Simulation summary

| crystal | symmetry | system | method | remark | result | measured |
|---|---|---|---|---|---|---|
| hexagonal WC | P-6m2 | (10-10) in-plane biaxial strain of +1.5% | r²SCAN | - | wavenumber of the lowest-lying optical phonon at the Brillouin zone centre (negative if imaginary) 524.7 cm-1 | - |
| β-HgCrO4 | - | - | r2SCAN+rVV10 | - | heat of formation -1.34 eV atom⁻¹ | - |
| TiTaCN | P4/mmm | - | MACE-MPA-0 (machine-learned potential) | - | volume 10.3 Å^3/atom | - |
| wurtzite CdTe | P63mc | (10-10) surface, 12.1 Å film | AM05 | - | surface ionization energy 5.31 eV | CdTe (phase not stated): surface ionisation energy = 5.78 eV (photothreshold) |
| Pd5Tl3Se2 | I4/mmm | - | r²SCAN | - | r2SCAN resistivity of a square wire of width 8 nm at 300 K 47.9 uOhm cm | - |
| CaMn5As4 | P-3m1 | - | r²SCAN | or more | m_h* along the heaviest direction 50 m_e | - |
| PbTiS2 | R-3m | - | r²SCAN | - | volume 22.4 Å^3/atom | - |
| KLiS | P-6m2 | - | GGA-PBE | - | volume 23.4 Å^3/atom | - |
| CaCu3Rh4O12 | Im-3 | - | PBEsol+DMFT at 600 K, paramagnetic | - | DMFT quasiparticle mass enhancement m*/m_b 1.3; DMFT Sommerfeld coefficient per mole of formula units 47.1 mJ/(mol K²); largest equal-time local moment ⟨m_z²⟩^(1/2) from dynamical mean-field theory (DMFT) 1.27 μ_B; max. long-lived local moment m_z (DMFT, PM phase) 0.2 μ_B; paramagnetic DMFT band gap 0.0 eV | - |
| Ta2NbRu3 | P4/mmm | - | PET-OMAD-S (machine-learned potential) | - | G_Hill 66.24 GPa; Young's modulus E in the Hill approximation 181.0 GPa; elastic stiffness coefficient c11 326.3 GPa; elastic stiffness coefficient c12 125.1 GPa; elastic stiffness coefficient c13 209.4 GPa; elastic stiffness coefficient c33 305.4 GPa | - |
| GdPtAl2 | Cmcm | - | r²SCAN | - | ρ_calc 8.68 g/cm3; E_coh 5.25 eV atom⁻¹; electronic DOS g(E_F) 0.39 per eV per atom | - |
| Ca2AgSi3 | Fmmm | - | GGA-PBE | - | ρ_calc 3.47 g/cm3; ΔE vs. competing phases -66 meV per atom; E_coh 3.80 eV atom⁻¹; electronic DOS g(E_F) 0.16 per eV per atom | - |
| NiMnPo2O6 | R3 | - | r2SCAN+U | - | theoretical E_g^dir 2.47 eV | - |
| Mg2NiH4 | I-42m | - | r²SCAN | - | ρ_calc 2.68 g/cm3; ΔE vs. competing phases 41 meV per atom; E_coh 2.74 eV atom⁻¹ | Mg2NiH4 (C2/c): density = 2.72 g/cm³ |
| HgMnF3 | Cmcm | - | PBE+U | - | total magnetic moment per atom 0.88 μB/atom | - |
| Ta5B12H | P1 | spin-paired calculation | r²SCAN | - | ρ_calc 10.67 g/cm3; E_coh 7.06 eV atom⁻¹; electronic DOS g(E_F) 0.159 per eV per atom | - |
| LiB3C | Pnma | - | HSE | - | theoretical band gap 1.64 eV | - |
| Hg2O2·H2O | P2_1 | - | r2SCAN+D4 | - | total magnetic moment per atom 0.00 μB/atom | - |
| LiMgN | Fddd | - | r2SCAN+rVV10 | - | volume 10.5 Å^3/atom | - |
| Rb2HgZnP2 | Imm2 | - | r2SCAN+rVV10 | - | ρ_calc 5.03 g/cm3; E_coh 2.31 eV atom⁻¹ | - |
| LiBGeO4 | I-4 | - | r2SCAN+rVV10 | - | theoretical direct band gap 5.643 eV | - |
| B2NP | P-4m2 | - | GGA-PBEsol | - | G_Hill 214.5 GPa; Young's modulus E in the Hill approximation 491.6 GPa; elastic stiffness coefficient c11 515.6 GPa; elastic stiffness coefficient c12 39.74 GPa; elastic stiffness coefficient c13 118.2 GPa | - |
| defect chalcopyrite ZnGa2Se4 | I-4 | - | HSE06@PBE | - | theoretical direct band gap 2.412 eV | band gap = 2.47 eV (powder, 295 K, diffuse reflectance) |
| HfTaS2Te2 | P2/m | sheet, thickness of 2 layers | PBE+D3(BJ) | - | energy of cleavage 0.57 J m⁻² | - |
| TiMo3 | P4/mmm | - | r²SCAN | - | ρ(300 K) 7.4 uOhm cm | - |
| ordered Sc0.5In0.5N | P4/mmm | - | MS2 | - | theoretical band gap 0.65 eV | - |
| ScPt2Si | Pnma | - | r²SCAN | - | total magnetic moment per atom 0.00 μB/atom | - |
| CuZnN | F-43m | - | GGA-PBEsol | - | wavenumber of the lowest-lying optical phonon at the Brillouin zone centre (negative if imaginary) -237.1 cm-1 | - |
| Li2LaAg | Cmcm | - | r²SCAN | - | highest zone-centre vibrational wavenumber excluding the longitudinal-optical (LO) shift 333 cm-1; lowest optic-mode frequency ω_opt,min 42 cm-1; frequency ω for in-phase motion of lanthanum and its periodic copies 76 cm-1 | - |
| Li2CaZn | Fm-3m | - | r²SCAN | - | volume 21.0 Å^3/atom | - |
| NbWSi4 | Cmmm | - | GGA-PBEsol | - | bulk modulus B_0 207 GPa | - |
| ordered GaP0.5As0.5 | P3m1 | - | GFN1-xTB (tight binding) | - | volume 23.2 Å^3/atom | - |